compound  symmetry  case  theory  remark  result  experiment
HoAsO$_{4}$  No. 141  Ho-site vacancy, in the growth that favours it most  r2SCAN with HSE06 band edges  further charges may be stable  defect formation energy with E$_{F}$ halfway between the VBM and CBM 3.66 eV  -
ferroelectric orthorhombic HfO$_{2}$  -  substitutional N impurity at the O site, site 4a at 0.13 0.43 0.36  HSE06  further charges may be stable  E(3+/2+) - E$_{VBM}$ 1.55 eV; E$_{CBM}$ - E(3+/2+) 4.53 eV; E(2+/+) - E$_{VBM}$ 1.63 eV; E$_{CBM}$ - E(2+/+) 4.45 eV; E(+/0) - E$_{VBM}$ 1.83 eV; E$_{CBM}$ - E(+/0) 4.25 eV  -
HfZr$_{2}$In  No. 123  -  r2SCAN  -  interband ε$_{2}$ at 0.5 eV 59; interband ε$_{2}$ at 0.75 eV 62; interband ε$_{2}$ at 1 eV 54; interband ε$_{2}$ at 1.25 eV 39; interband ε$_{2}$ at 1.5 eV 30; interband ε$_{2}$ at 2 eV 22  -
VMnFeCo  No. 216  -  r2SCAN  -  mean Bader basin volume V$_{Bader}$ of V 10.7 Å^3; mean Bader basin volume V$_{Bader}$ of Mn 12.3 Å^3; mean Bader basin volume V$_{Bader}$ of Fe 12.8 Å^3; mean Bader basin volume V$_{Bader}$ of Co 13.4 Å^3  -
Cs2CuCl2F4  I4/mmm  -  r2SCAN  -  mean Bader basin volume V$_{Bader}$ of Cs 33.0 Å^3; mean Bader basin volume V$_{Bader}$ of Cu 9.6 Å^3; mean Bader basin volume V$_{Bader}$ of Cl 24.9 Å^3; mean Bader basin volume V$_{Bader}$ of F 15.4 Å^3  -
V$_{6}$CoAl  No. 200  -  r2SCAN  -  CIELAB lightness 85; a* coordinate in CIELAB color space 1; CIE 1976 b* coordinate 2; metric chroma C*$_{ab}$ 2  -
Ni3Se4O10Cl2  C2/m  -  r2SCAN+U  -  heat capacity per unit mass at constant volume and 298 K 0.516 J g⁻¹ K⁻¹  -
AlSF  No. 156  -  HSE06+BSE  -  binding energy E$_{bind}$ of the lowest momentum-direct exciton 1.057 eV; excitation energy of the lowest-lying bright excitonic state 5.000 eV; refractive index n at 589 nm with electron-hole interaction 2.016  -
HfMn$_{2}$Pt$_{9}$  No. 123  -  r2SCAN  -  density of electronic states g(E) within roughly 0.4 eV on either side of the Fermi level 0.636 states/eV per atom; spin polarization ratio near the Fermi energy 18.63 %; max. atomic spin moment m$_{s}$ 4.173 μ_B  -
Ca$_{3}$Cu$_{9}$Al$_{2}$  No. 71  -  r2SCAN  -  abs. cross section per particle volume (small sphere in water, 400–700 nm) 28 μm²/μm³; abs. cross section per particle volume (small sphere in water, 700–1350 nm) 3.8 μm²/μm³  -
ordered Hf$_{0.5}$Zr$_{0.5}$O$_{2}$  No. 7  Al–F complex (Al$_\text{Zr}$–F$_\text{O}$), an ordered alloy  r2SCAN  -  E(+/0) - E$_{VBM}$ 0.01 eV; E(0/-) - E$_{VBM}$ 4.55 eV; E(-/2-) - E$_{VBM}$ 4.65 eV  -
AmZn3P3  Cmcm  -  r2SCAN  -  Am 6d PDOS at E$_{F}$ (states/eV/Am atom) 0.12; Am 5f PDOS at E$_{F}$ (states/eV/Am atom) 1.45; Zn 3d PDOS at E$_{F}$ (states/eV/Zn atom) 0.014; P 3p PDOS at E$_{F}$ (states/eV/P atom) 0.32  -
C$_{14}$H$_{10}$FNOS  No. 2  -  r2SCAN+rVV10  -  size of the N NMR quadrupolar coupling C$_{Q}$ 3.66 MHz; highest zero-field quadrupole resonance frequency of the N nuclei 2.85 MHz; V$_{zz}$ at the S nucleus 16.4 ×10²¹ V/m²; EFG asymmetry parameter η at the S site 0.75; size of the S NMR quadrupolar coupling C$_{Q}$ 27.6 MHz; highest zero-field quadrupole resonance frequency of the S nuclei 15.0 MHz  -
C10H12F2O2S  P21  -  r2SCAN+rVV10  -  hole effective mass at 5° from the a axis 3.1 m₀; hole effective mass along the b axis 8.4 m₀; m$_{h}$* (5° from c*) 10 m₀  -
ZrMoS$_{4}$  No. 6  -  PBEsol+DMFT  -  maximum long-time d-shell magnetic moment in the paramagnetic phase 0.319 μ_B; largest unscreened (instantaneous) d-shell local moment 1.772 μ_B; quasiparticle mass renormalization 1.144  -
GaNbO$_{4}$  No. 12  substitutional Fe impurity at the Nb site  r2SCAN with HSE06 band edges  -  zero-phonon energy for hole capture at a centre of charge -2 2.64 eV; reorganisation energy λ for hole capture by a centre of charge -2 0.86 eV; mean phonon energy ħω for hole capture at q = -2 71 meV; Huang–Rhys factor (lower bound) for hole capture in the -2 charge state 12.2; classical barrier ΔE$_{b}$ for non-radiative hole capture in the -2 charge state 0.91 eV; emission maximum assuming radiative hole capture by a center of charge -2 1.78 eV  -
rucklidgeite (PbBi$_{2}$Te$_{4}$)  -  -  HSE06  doubtful: it includes the strain energy of another functional's geometry  E$_{f}$ -0.32 eV per atom  formation enthalpy = -150 kJ/mol
Mn$_{2}$FePtPd$_{2}$  No. 99  +3% uniaxial strain along [110]  WC  not the ground state  net spin moment 2.04 μB/atom  -
K2LaYO4  P2/m  -  SevenNet-0+D3(BJ) (machine-learned potential)  without LO-TO splitting  highest-frequency Γ mode without LO–TO splitting 475 1/cm  -
C$_{28}$H$_{28}$N$_{2}$Ni$_{2}$O$_{14}$  No. 2  -  r2SCAN+rVV10 shifted to the HSE06 gap  -  refractive index in the long-wavelength limit 1.76; ion-clamped dielectric constant 3.11; 589 nm refractive index 1.81; long-wavelength Δn 0.388; birefringence at 589 nm 0.443; Abbe value 21  -
TlMoCl5  P-1  -  r2SCAN+U+rVV10  -  theoretical minimum direct band gap 1.07 eV; theoretical energy gap including spin-orbit interaction 0.80 eV  -
CuIrF$_{6}$  No. 15  -  r2SCAN+U  -  shortest Cu–F bond length 1.89 angstrom; shortest Ir–F bond length 1.92 angstrom  -
rock-salt NpS  -  +2.4% biaxial strain in the (001) plane, other dimensions held  PBEsol  -  density of electronic states g(E) within roughly 0.2 eV on either side of the Fermi level 3.163 states/eV per atom; average band velocity magnitude at E$_{F}$ 1.113 10⁵ m/s; spin polarization ratio near the Fermi energy 79.36 %; max. atomic spin moment m$_{s}$ 3.689 μ_B; average in-plane stress (tensile positive) 6.532 GPa  unstrained NpS (Fm-3m): ordered moment = 0.7 μB (for Np)
(0 0 1) Mg$_{2}$YPd surface  No. 63  8.2 Å film  HSE06  -  density of electronic states g(E) within roughly 0.2 eV on either side of the Fermi level 0.508 states/eV per atom  -